Simulation summary

With r2SCAN, we obtain for hexagonal Ca3O3S4V2 [P63] a vibrational entropy at 50 K of 25 J/(mol K), a vibrational entropy at 100 K of 90 J/(mol K), a vibrational entropy at 200 K of 216 J/(mol K), a vibrational entropy at 298 K of 312 J/(mol K), a vibrational entropy at 600 K of 502 J/(mol K) and a vibrational entropy at 1000 K of 649 J/(mol K).

With r2SCAN+rVV10, we obtain for rhombohedral HfP2S6 [R3] a vibrational entropy at 50 K of 26.1 J/(mol K), a vibrational entropy at 100 K of 75.6 J/(mol K), a vibrational entropy at 200 K of 166.5 J/(mol K), a vibrational entropy at 298 K of 236.7 J/(mol K), a vibrational entropy at 600 K of 378.9 J/(mol K) and a vibrational entropy at 1000 K of 490.5 J/(mol K).

With r2SCAN, we obtain for orthorhombic BCa2FN2 [Pnma] a vibrational entropy at 50 K of 4.8 J/(mol K), a vibrational entropy at 100 K of 25.2 J/(mol K), a vibrational entropy at 200 K of 75.0 J/(mol K), a vibrational entropy at 298 K of 116.4 J/(mol K), a vibrational entropy at 600 K of 203.4 J/(mol K) and a vibrational entropy at 1000 K of 274.2 J/(mol K).

Calculations on K2BeO2 [P21/c] with r2SCAN yield a vibrational entropy at 50 K of 13.0 J/(mol K), a vibrational entropy at 100 K of 42.5 J/(mol K), a vibrational entropy at 200 K of 91.0 J/(mol K), a vibrational entropy at 298 K of 127.0 J/(mol K), a vibrational entropy at 600 K of 201.5 J/(mol K) and a vibrational entropy at 1000 K of 261.5 J/(mol K).

With r2SCAN, we obtain for monoclinic CsFO3U [P21/m] a vibrational entropy at 50 K of 28.2 J/(mol K), a vibrational entropy at 100 K of 69.0 J/(mol K), a vibrational entropy at 200 K of 133.8 J/(mol K), a vibrational entropy at 298 K of 181.2 J/(mol K), a vibrational entropy at 600 K of 275.4 J/(mol K) and a vibrational entropy at 1000 K of 349.2 J/(mol K).

Calculations on monoclinic H3NdO9S2 [P21/c] with r2SCAN+rVV10 yield a vibrational entropy at 50 K of 16 J/(mol K), a vibrational entropy at 100 K of 63 J/(mol K), a vibrational entropy at 200 K of 156 J/(mol K), a vibrational entropy at 298 K of 232 J/(mol K), a vibrational entropy at 600 K of 411 J/(mol K) and a vibrational entropy at 1000 K of 570 J/(mol K).

Calculations on tetragonal NiPRh [P4/nmm] with r2SCAN yield a vibrational entropy at 50 K of 5.1 J/(mol K), a vibrational entropy at 100 K of 21.3 J/(mol K), a vibrational entropy at 200 K of 54.3 J/(mol K), a vibrational entropy at 298 K of 79.2 J/(mol K), a vibrational entropy at 600 K of 128.4 J/(mol K) and a vibrational entropy at 1000 K of 165.9 J/(mol K).

With r2SCAN+U, we obtain for SrNi2TeO6 [R3] a vibrational entropy at 50 K of 12 J/(mol K), a vibrational entropy at 100 K of 47 J/(mol K), a vibrational entropy at 200 K of 127 J/(mol K), a vibrational entropy at 298 K of 197 J/(mol K), a vibrational entropy at 600 K of 347 J/(mol K) and a vibrational entropy at 1000 K of 469 J/(mol K).

With r2SCAN, we obtain for Rb2HgO2 [I4/mmm] a vibrational entropy at 50 K of 38.5 J/(mol K), a vibrational entropy at 100 K of 87.5 J/(mol K), a vibrational entropy at 200 K of 153.5 J/(mol K), a vibrational entropy at 298 K of 197.0 J/(mol K), a vibrational entropy at 600 K of 279.5 J/(mol K) and a vibrational entropy at 1000 K of 342.0 J/(mol K).

With r2SCAN, we obtain for orthorhombic BCMo2 [Cmcm] a vibrational entropy at 50 K of 3.6 J/(mol K), a vibrational entropy at 100 K of 16.4 J/(mol K), a vibrational entropy at 200 K of 45.6 J/(mol K), a vibrational entropy at 298 K of 71.6 J/(mol K), a vibrational entropy at 600 K of 130.0 J/(mol K) and a vibrational entropy at 1000 K of 178.0 J/(mol K).

Calculations on hexagonal Ge3La2Zn6 [P-62m] with r2SCAN yield a vibrational entropy at 50 K of 52 J/(mol K), a vibrational entropy at 100 K of 158 J/(mol K), a vibrational entropy at 200 K of 317 J/(mol K), a vibrational entropy at 298 K of 420 J/(mol K), a vibrational entropy at 600 K of 608 J/(mol K) and a vibrational entropy at 1000 K of 747 J/(mol K).

Calculations on β-InSe with r2SCAN+rVV10 yield a vibrational entropy at 50 K of 14.4 J/(mol K), a vibrational entropy at 100 K of 34.4 J/(mol K), a vibrational entropy at 200 K of 63.2 J/(mol K), a vibrational entropy at 298 K of 82.0 J/(mol K), a vibrational entropy at 600 K of 116.0 J/(mol K) and a vibrational entropy at 1000 K of 141.4 J/(mol K). As measured, it has a standard entropy of 82.2 J/(mol K) (298.15 K, adiabatic calorimetry).

With r2SCAN, we obtain for cubic GaNbPt [F-43m] a vibrational entropy at 50 K of 7.5 J/(mol K), a vibrational entropy at 100 K of 29.1 J/(mol K), a vibrational entropy at 200 K of 68.7 J/(mol K), a vibrational entropy at 298 K of 95.7 J/(mol K), a vibrational entropy at 600 K of 146.4 J/(mol K) and a vibrational entropy at 1000 K of 184.2 J/(mol K).

Calculations on tetragonal AgCsH2 [I-42d] with r2SCAN yield a vibrational entropy at 50 K of 29.6 J/(mol K), a vibrational entropy at 100 K of 62.0 J/(mol K), a vibrational entropy at 200 K of 105.6 J/(mol K), a vibrational entropy at 298 K of 135.2 J/(mol K), a vibrational entropy at 600 K of 193.2 J/(mol K) and a vibrational entropy at 1000 K of 240.0 J/(mol K).

With r2SCAN, we obtain for BaErAgS3 [C2/m] a vibrational entropy at 50 K of 39.0 J/(mol K), a vibrational entropy at 100 K of 93.6 J/(mol K), a vibrational entropy at 200 K of 176.4 J/(mol K), a vibrational entropy at 298 K of 231.0 J/(mol K), a vibrational entropy at 600 K of 333.0 J/(mol K) and a vibrational entropy at 1000 K of 408.6 J/(mol K).

With r2SCAN, we obtain for tetragonal AlGaO6Te [P42nm] a vibrational entropy at 50 K of 3.6 J/(mol K), a vibrational entropy at 100 K of 19.8 J/(mol K), a vibrational entropy at 200 K of 72.0 J/(mol K), a vibrational entropy at 298 K of 125.1 J/(mol K), a vibrational entropy at 600 K of 251.1 J/(mol K) and a vibrational entropy at 1000 K of 358.2 J/(mol K).

Calculations on orthorhombic BaF [Fddd] with r2SCAN yield a vibrational entropy at 50 K of 13.8 J/(mol K), a vibrational entropy at 100 K of 33.6 J/(mol K), a vibrational entropy at 200 K of 62.4 J/(mol K), a vibrational entropy at 298 K of 81.0 J/(mol K), a vibrational entropy at 600 K of 115.0 J/(mol K) and a vibrational entropy at 1000 K of 140.4 J/(mol K).

Calculations on orthorhombic Li2O [Pnma] with r2SCAN yield a vibrational entropy at 50 K of 0.9 J/(mol K), a vibrational entropy at 100 K of 5.4 J/(mol K), a vibrational entropy at 200 K of 22.8 J/(mol K), a vibrational entropy at 298 K of 41.1 J/(mol K), a vibrational entropy at 600 K of 84.3 J/(mol K) and a vibrational entropy at 1000 K of 120.3 J/(mol K). Measurements on Li2O (Fm-3m) find a standard entropy of 37.57 J/(mol K) (298 K).

Calculations on hexagonal Dy6FeTe2 [P-62m] with r2SCAN+rVV10 yield a vibrational entropy at 50 K of 69.3 J/(mol K), a vibrational entropy at 100 K of 178.2 J/(mol K), a vibrational entropy at 200 K of 319.5 J/(mol K), a vibrational entropy at 298 K of 405.9 J/(mol K), a vibrational entropy at 600 K of 560.7 J/(mol K) and a vibrational entropy at 1000 K of 675.0 J/(mol K).

Calculations on Cu2GaAlTe4 [I-4] with r2SCAN+rVV10 yield a vibrational entropy at 50 K of 47.2 J/(mol K), a vibrational entropy at 100 K of 122.4 J/(mol K), a vibrational entropy at 200 K of 233.6 J/(mol K), a vibrational entropy at 298 K of 307.2 J/(mol K), a vibrational entropy at 600 K of 442.4 J/(mol K) and a vibrational entropy at 1000 K of 544.0 J/(mol K).

With r2SCAN+U, we obtain for åkermanite-type CoO7Si2Sr2 a vibrational entropy at 50 K of 18 J/(mol K), a vibrational entropy at 100 K of 67 J/(mol K), a vibrational entropy at 200 K of 161 J/(mol K), a vibrational entropy at 298 K of 238 J/(mol K), a vibrational entropy at 600 K of 408 J/(mol K) and a vibrational entropy at 1000 K of 550 J/(mol K).

Calculations on YbClF [P4/nmm] with r2SCAN yield a vibrational entropy at 50 K of 11.1 J/(mol K), a vibrational entropy at 100 K of 33.9 J/(mol K), a vibrational entropy at 200 K of 72.0 J/(mol K), a vibrational entropy at 298 K of 98.7 J/(mol K), a vibrational entropy at 600 K of 149.1 J/(mol K) and a vibrational entropy at 1000 K of 186.9 J/(mol K).

Calculations on rhombohedral Ba3CoO6Sc [R-3c] with r2SCAN+U yield a vibrational entropy at 50 K of 20 J/(mol K), a vibrational entropy at 100 K of 69 J/(mol K), a vibrational entropy at 200 K of 169 J/(mol K), a vibrational entropy at 298 K of 253 J/(mol K), a vibrational entropy at 600 K of 426 J/(mol K) and a vibrational entropy at 1000 K of 561 J/(mol K).

Calculations on orthorhombic Cl3RbSr [Pnma] with r2SCAN+rVV10 yield a vibrational entropy at 50 K of 44.0 J/(mol K), a vibrational entropy at 100 K of 99.5 J/(mol K), a vibrational entropy at 200 K of 174.5 J/(mol K), a vibrational entropy at 298 K of 222.0 J/(mol K), a vibrational entropy at 600 K of 307.5 J/(mol K) and a vibrational entropy at 1000 K of 371.0 J/(mol K).

With r2SCAN, we obtain for cubic AlLa6Mg22 [Fm-3m] a vibrational entropy at 50 K of 119 J/(mol K), a vibrational entropy at 100 K of 351 J/(mol K), a vibrational entropy at 200 K of 742 J/(mol K), a vibrational entropy at 298 K of 1006 J/(mol K), a vibrational entropy at 600 K of 1496 J/(mol K) and a vibrational entropy at 1000 K of 1862 J/(mol K).

With r2SCAN, we obtain for monoclinic BaO3Se [P21/m] a vibrational entropy at 50 K of 16.5 J/(mol K), a vibrational entropy at 100 K of 48.5 J/(mol K), a vibrational entropy at 200 K of 99.0 J/(mol K), a vibrational entropy at 298 K of 136.0 J/(mol K), a vibrational entropy at 600 K of 212.5 J/(mol K) and a vibrational entropy at 1000 K of 273.5 J/(mol K). When it is measured, the standard entropy is 145.59 J/(mol K) (298.15 K, derived from Gibbs energy and enthalpy).

Calculations on orthorhombic BaKPS4 [Pnma] with r2SCAN+rVV10 yield a vibrational entropy at 50 K of 37.1 J/(mol K), a vibrational entropy at 100 K of 93.1 J/(mol K), a vibrational entropy at 200 K of 177.1 J/(mol K), a vibrational entropy at 298 K of 235.9 J/(mol K), a vibrational entropy at 600 K of 350.0 J/(mol K) and a vibrational entropy at 1000 K of 436.8 J/(mol K).

With r2SCAN+rVV10, we obtain for Mg3Se2S [Cc] a vibrational entropy at 50 K of 19.8 J/(mol K), a vibrational entropy at 100 K of 57.6 J/(mol K), a vibrational entropy at 200 K of 127.2 J/(mol K), a vibrational entropy at 298 K of 178.2 J/(mol K), a vibrational entropy at 600 K of 277.2 J/(mol K) and a vibrational entropy at 1000 K of 352.2 J/(mol K).

With r2SCAN, we obtain for orthorhombic CaO2 [Pna21] a vibrational entropy at 50 K of 1.8 J/(mol K), a vibrational entropy at 100 K of 11.4 J/(mol K), a vibrational entropy at 200 K of 37.2 J/(mol K), a vibrational entropy at 298 K of 59.4 J/(mol K), a vibrational entropy at 600 K of 105.0 J/(mol K) and a vibrational entropy at 1000 K of 141.6 J/(mol K).

Calculations on orthorhombic AlB14Mg [Imma] with r2SCAN yield a vibrational entropy at 50 K of 3 J/(mol K), a vibrational entropy at 100 K of 16 J/(mol K), a vibrational entropy at 200 K of 66 J/(mol K), a vibrational entropy at 298 K of 128 J/(mol K), a vibrational entropy at 600 K of 317 J/(mol K) and a vibrational entropy at 1000 K of 496 J/(mol K).

Calculations on monoclinic CH4LiN3 [P21/c] with r2SCAN+rVV10 yield a vibrational entropy at 50 K of 4.5 J/(mol K), a vibrational entropy at 100 K of 18.9 J/(mol K), a vibrational entropy at 200 K of 52.2 J/(mol K), a vibrational entropy at 298 K of 82.8 J/(mol K), a vibrational entropy at 600 K of 165.6 J/(mol K) and a vibrational entropy at 1000 K of 247.5 J/(mol K).

Calculations on monoclinic Ba2Ir3O8 [C2/m] with r2SCAN yield a vibrational entropy at 50 K of 31 J/(mol K), a vibrational entropy at 100 K of 88 J/(mol K), a vibrational entropy at 200 K of 196 J/(mol K), a vibrational entropy at 298 K of 287 J/(mol K), a vibrational entropy at 600 K of 485 J/(mol K) and a vibrational entropy at 1000 K of 644 J/(mol K).